Simulation summary

[HSE06+SOC] Ba4Zn3F14 (P-62m), electrons: Seebeck coefficient at 300 K (doping 1e+18 per cm³) = -419 μV/K, Seebeck coefficient at 300 K (doping 1e+19 per cm³) = -227 μV/K, Seebeck coefficient at 300 K (doping 1e+20 per cm³) = -77 μV/K
[r2SCAN+U] GeWO4 (Cmmm): net moment = 0.0 μB/atom
[DFT-r2SCAN] Al2BAs3 (I-4m2), neutral B vacancy, 30-atom cell: mean outward shift of the defect site's first shell of neighbours = 0.127 Å, largest shift of a host atom = 0.208 Å
[DFT-r2SCAN] AgCuAs2O6 (C2/c): isochoric specific heat at 298 K = 0.462 J/(g K)
[DFT-HSE06] InCr(BO3)2 (R-3): sizes of the largest moments within atomic spheres (Cr) = 2.50 μB
[HSE06+SOC] ZnS1−xTex (x = 0.625)/MgSe heterojunction, (001) orientation, at the in-plane lattice constant of InP: electron barrier from the first layer into the second = 0.192 eV, hole barrier from the first layer into the second = 1.48 eV, calculated first layer's gap = 1.85 eV, calculated second layer's gap = 3.52 eV
[r2SCAN+U] Ba2CuPtO6 (P-3m1): calculated band gap with spin-orbit coupling = 0.00 eV
[r2SCAN+rVV10 shifted to the HSE06 gap] Li3Tl3HgBr8 (R-3m): refractive index at 589 nm (across c) = 2.13, refractive index at 589 nm (along c) = 2.22
[DFT-r2SCAN] AcBi2 (C2/m): logarithmic mean energy of the phonons that couple in r2SCAN = 6.3 meV, London penetration depth without defects in r2SCAN = 52 nm, coherence length without defects in r2SCAN = 1105 nm, spread of the superconducting gap over the Fermi surface in r2SCAN = 158 %, product of λ and the phonons' mean square energy = 29 meV²
[DFT-r2SCAN] Sr2InIO6 (C2/m): field gradient Vzz (Sr) = -5.34 ×10²¹ V/m², field gradient's asymmetry (Sr) = 0.50, quadrupole coupling size (Sr) = 39.4 MHz, highest NQR line (Sr) = 6.43 MHz, field gradient Vzz (In) = -1.56 ×10²¹ V/m², field gradient's asymmetry (In) = 0.02
[DFT-r2SCAN] Sr2CuAu3Ga4 (P-4m2): states at the Fermi level = 0.43 per eV per atom
[G0W0+BSE] SO2 (Aea2), under 1 GPa pressure: binding energy of the lowest direct exciton = 3.616 eV, energy of the lowest bright exciton = 3.586 eV, refractive index at 589 nm with excitons = 1.587; vs lab value: SO2 (Aea2): refractive index = 1.48 (film, at 670 nm, 85 K, two-angle laser interferometry)
[DFT-r2SCAN] GdRuC2 (Cmcm): mean Bader basin volume (Gd) = 15.8 Å³, mean Bader basin volume (Ru) = 16.4 Å³, mean Bader basin volume (C) = 10.3 Å³
[r2SCAN+D3(BJ)] In2GaAlSb3P (Cm): volume = 29 Å³/atom
[TASK] (010) Ga2Al2NP3 surface (Cm), 9.1 Å thick film: surface ionization energy = 5.6 eV
[DFT-r2SCAN] Ca2IrSi2 (C2/m): interband ε2 (0.5 eV) = 25, interband ε2 (0.75 eV) = 21, interband ε2 (1 eV) = 15, interband ε2 (1.25 eV) = 13, interband ε2 (1.5 eV) = 12, interband ε2 (2 eV) = 14
[HSE03] GdPd2Si2 (I4/mmm), -4.5% [001] uniaxial strain: volume = 17 Å³/atom
[r2SCAN+rVV10 with dielectric-dependent hybrid r2SCAN band edges] CuGaSe2(101) [I-42d]/CuInSe2(101) [I-42d] interface (remark: not checked against measurements): valence offset (film less substrate) = 0.05 eV, conduction offset (film less substrate) = 0.59 eV
[r2SCAN+rVV10] Y2SeO5 (Aem2): hole mass (harmonic mean over directions) = 1.947 m_e
[PET-OMat-S (machine-learned potential)] YGa4 (P21/m): energy of formation = -0.4 eV/atom
[DFT-HSE06] BaCu2P2S6 (P-1): calculated band gap = 3.0 eV
[r2SCAN+rVV10] LiSmSe2 (I41/amd): density = 5.43 g/cm³, energy above competing phases = 14 meV/atom
[DFT-r2SCAN] LaAuGa2 (Cmcm): electrons per atom (filled shells, Ga 4s) = 1.1, band centre from the Fermi level (filled shells, Ga 4s) = -6.51 eV, electrons per atom (filled shells, Ga 4p) = 2.2, band centre from the Fermi level (filled shells, Ga 4p) = -2.70 eV
[PBEsol+DMFT] HfNiGe (P63mc): largest lasting moment of a d shell in the paramagnet = 0.011 μB, largest instantaneous moment of a d shell = 1.012 μB, mass enhancement of the quasiparticles = 1.118
[DFT-r2SCAN] Sc2WMn3 (C2/m): nearest neighbours (W–Mn) = 2.57 Å, nearest neighbours (Mn–Mn) = 2.61 Å, nearest neighbours (Sc–Mn) = 3.02 Å
[DFT-r2SCAN] α-AgAlO2: volume = 11 Å³/atom; vs lab value: AgAlO2 (P63/mmc): volume = 11.09 Å³/atom (diffraction)
[DFT-r2SCAN] FePdPtAg (P4mm): nearest neighbours (Fe–Pt) = 2.59 Å, nearest neighbours (Fe–Pd) = 2.61 Å, nearest neighbours (Pd–Ag) = 2.86 Å
[r2SCAN+rVV10] SrPu2S4 (Cmcm): energy above hull = 49 meV/atom, cohesive energy = 5.30 eV/atom, density = 6.49 g/cm³, formation energy with spin-orbit coupling = -2.181 eV/atom
[r2SCAN with hybrid band edges] a-Sr0.9Tb0.1O1.05 on top of GaN (remark: a learned potential made the glass; 4f levels left out): hole barrier = -0.123 eV
[DFT-r2SCAN] Rb2Li2HfO4 (C2/m): energy above hull = 24 meV/atom, cohesive energy = 4.93 eV/atom, density = 5.75 g/cm³, formation energy with spin-orbit coupling = -2.442 eV/atom
[r2SCAN+rVV10] Ba3SrPt (C2/m): electrons per atom (filled shells, Ba 5p) = 6.0, band centre from the Fermi level (filled shells, Ba 5p) = -14.35 eV, electrons per atom (filled shells, Pt 5d) = 9.5, band centre from the Fermi level (filled shells, Pt 5d) = -3.15 eV
[DFT-HSE06] CdZnSe2 (P-4m2), (100) surface, ending in ZnSe over CdSe, from the bulk band edges: surface ionization energy = 6.3 eV